Computed values

| crystal | space group | case | functional | result | experimental value |
|---|---|---|---|---|---|
| In₆GaP₃As₄ | R3m | Te_As center (site 4 of 4), 1/16 substitution | DFT (r2SCAN) | cell length a 4.236 angstrom; c-axis lattice parameter 72.67 angstrom; average bond length at the dopant site (4 nearest neighbors) 2.861 angstrom; ΔV_atom/V_atom 1.506 % | - |
| SnGeSi₃ | R3m | - | DFT (r2SCAN) | cell length a 4.039 angstrom; c-axis lattice parameter 49.61 angstrom; mass density 3.917 g/cc; average distance from each atom to its closest neighbor 2.417 angstrom | - |
| BeHg₅Te₆ | Cm | Ga_Hg center (site 1 of 3), 1/15 substitution | DFT (r2SCAN) | cell length a 7.837 angstrom; lattice parameter b 13.58 angstrom; c-axis lattice parameter 7.865 angstrom; average bond length at the dopant site (4 nearest neighbors) 2.697 angstrom; ΔV_atom/V_atom -0.254 % | - |
| GdPdBi | F-43m | - | vdW-DF-cx | cell length a 6.680 angstrom | a = 6.68 Å (single crystal, XRD on crystal facets) |
| MgCdSe2 | P-4m2 | - | hybrid DFT (HSE06) | cell length a 4.285 angstrom; c-axis lattice parameter 12.05 angstrom; mass density 4.423 g/cc; average distance from each atom to its closest neighbor 2.609 angstrom | - |
| SrInGeH | P3m1 | - | DFT (r2SCAN) | cell length a 4.435 angstrom; c-axis lattice parameter 5.153 angstrom; mass density 5.222 g/cc; average distance from each atom to its closest neighbor 2.282 angstrom; average distance from Ge to its 3 nearest neighbors 2.656 angstrom | - |
| WOBr₂I₂ | C2/m | - | r2SCAN+rVV10 | cell length a 13.22 angstrom; lattice parameter b 3.773 angstrom; c-axis lattice parameter 9.173 angstrom; mass density 5.999 g/cc; average distance from each atom to its closest neighbor 2.349 angstrom; lattice angle β of the conventional cell 132.1 deg | - |
| CdSb-type zinc monoarsenide | - | - | rev-vdW-DF2 | cell length a 5.723 angstrom; lattice parameter b 7.271 angstrom; c-axis lattice parameter 7.575 angstrom | a = 5.677, b = 7.28, c = 7.559 Å (X-ray diffraction, on the paper's own axes) |